[rVV10] YBiO2I2 in P4mm, +3% biaxial strain in the (001) plane: volume = 25.5 Å³ per atom
[GAM] tetragonal ZnBr₂ in I-42d: volume = 33.1 Å³ per atom [experiment: ZnBr2 (I41/acd): volume 29.42 Å³/atom (diffraction)]
[DFT (LDA)] trigonal ordered Sn₀.₂₅Ge₀.₁₂₅Si₀.₆₂₅ in P3m1: volume = 23.1 Å³ per atom
[r2SCAN+U] tetragonal CuFeAtO₆ in P4₂nm: volume = 11.4 Å³ per atom
[optB88-vdW] monoclinic Cs₂SrSn₂Se₂S₂ in C2/m: volume = 34.7 Å³ per atom
[AM05] tetragonal CaBiO₂I in I4mm: volume = 21.2 Å³ per atom
[MACE-MPA-0 (machine-learned potential)] orthorhombic GdCoSi₃ in Fmm2: volume = 16.0 Å³ per atom
[DFT (r2SCAN)] orthorhombic Ba₃FeWN₅ in Pmma: volume = 20.1 Å³ per atom
[DFT-PBEsol] rhombohedral RuCo₃Rh in R3m: volume = 11.8 Å³ per atom
[HSEsol] cubic LiF in Fm-3m: volume = 7.8 Å³ per atom [experiment: volume 8.17 Å³/atom (diffraction)]
[r2SCAN+rVV10] cubic Cs₂NaEuBr₆ in Fm-3m: volume = 36.1 Å³ per atom
[r2SCAN+rVV10] tetragonal Cs₂TlSn₂Br₇ in I4/mmm: volume = 39.6 Å³ per atom
[vdW-DF-cx] MgGeAs2 in I-42d: volume = 24.7 Å³ per atom
[DFT (r2SCAN)] hexagonal YCo₆P₄ in P-6m2: volume = 11.7 Å³ per atom
[DFT (r2SCAN)] monoclinic K₂ZrGe₂O₇ in C2/c: volume = 14.5 Å³ per atom [experiment: volume 14.42 Å³/atom (diffraction)]
[hybrid DFT (HSE06)] 24R-SiC: volume = 10.3 Å³ per atom [experiment: volume 10.37 Å³/atom (24-layer polytype, diffraction)]
[r2SCAN+SOC] TaSnSe2 in P-6m2: volume = 23.6 Å³ per atom
[DFT (r2SCAN)] cubic Ra₂PmSbO₆ in Fm-3m: volume = 16.1 Å³ per atom
[r2SCAN+D3(BJ)] rhombohedral Sb₄Se₃ in R-3m, +1.5% biaxial strain in the (0001) plane: volume = 28.5 Å³ per atom
[DFT (r2SCAN)] cubic Li₂RhGa in F-43m: volume = 13.1 Å³ per atom [experiment: volume 13.72 Å³/atom (diffraction)]
[DFT (r2SCAN)] α-quartz-type AlPO₄: volume = 12.9 Å³ per atom [experiment: volume 12.86 Å³/atom (diffraction)]
[PBE+D3] rock-salt MnS (remark: D3 may have made this false): volume = 16.0 Å³ per atom [experiment: volume 17.82 Å³/atom (diffraction)]
[DFT-PBEsol] orthorhombic La₂ZrTiSiGe in P222₁, 1 + 1 superlattice: volume = 23.1 Å³ per atom
[r2SCAN+rVV10] monoclinic AlSiTe₃ in C2/m: volume = 29.2 Å³ per atom